Comparing methods with experiment: heat capacity at 300 K

rhombohedral Sb (R-3m). In the lab it is 6.08 cal/(mol K) (heat capacity, metal, 298 K), 25 J/(mol K) (heat capacity, trigonal, 300 K), 25.3 J/(mol K) (heat capacity, 293 K) and 25.2 J/(mol K) (heat capacity, A7). Calculations give 24.62 J/(K mol Sb) with PET-OMAD-S (machine-learned potential), 24.7 J/(K mol Sb) with r²SCAN+rVV10 and 24.79 J/(K mol Sb) with PBEsol.

anhydrite (CaSO4). In the lab it is 23.82 cal/(mol K) (heat capacity, anhydrite, 298 K, insoluble form), 100 J/(mol K) (heat capacity, 298 K), 99.6 J/(mol K) (heat capacity, anhydrous, 298 K) and 100 J/(mol K) (heat capacity, 298.15 K). Calculations give 101.7 J/(K mol CaSO4) with PBEsol.

Ni3S2 (R32). Experiment gives 28.12 cal/(mol K) (heat capacity, 293 K), 118.24 J/(mol K) (heat capacity, heazlewoodite, 298 K) and 117.74 J/(mol K) (heat capacity, 298 K). Calculations give 113 J/(K mol Ni3S2) with PBEsol and 111.6 J/(K mol Ni3S2) with PET-OMAD-S (machine-learned potential).

rock-salt NaCl. Experiment gives 49.8 J/(mol K) (heat capacity, rock salt, 273 K). Calculations give 51.06 J/(K mol NaCl) with PBE, 49.64 J/(K mol NaCl) with LDA and 50.48 J/(K mol NaCl) with PBEsol.

millerite (NiS). In the lab it is 47.1 J/(mol K) (heat capacity, γ, 298.15 K). Calculations give 45.66 J/(K mol NiS) with PBEsol and 45.06 J/(K mol NiS) with PET-OMAD-S (machine-learned potential).

rock-salt LaSe. Experiment gives 11.757 cal/(mol K) (heat capacity, 298 K). Calculations give 49.8 J/(K mol LaSe) with PBEsol, 48.86 J/(K mol LaSe) with PET-OMAD-S (machine-learned potential) and 49.6 J/(K mol LaSe) with LDA.

hexagonal NbSi2. In the lab it is 64.6 J/(mol K) (heat capacity, 298.15 K) and 15.443 cal/(mol K) (heat capacity, 298 K). Calculations give 66 J/(K mol NbSi2) with r2SCAN, 65.4 J/(K mol NbSi2) with a learned potential, quasi-harmonic to first order, at constant pressure, without any electrons' part, on a structure that the potential relaxed and DFT didn't and 66 J/(K mol NbSi2) with r²SCAN, quasi-harmonic to first order, at constant pressure, with the electrons' part, if any.

pyrochlore La2Hf2O7 (Fd-3m). In the lab it is 229.4 J/(mol K) (heat capacity, 298.15 K, adiabatic calorimetry). Calculations give 225.5 J/(K mol La2Hf2O7) with r²SCAN+rVV10, quasi-harmonic to first order, at constant pressure, with the electrons' part, if any and 226.6 J/(K mol La2Hf2O7) with r²SCAN, quasi-harmonic to first order, at constant pressure, with the electrons' part, if any.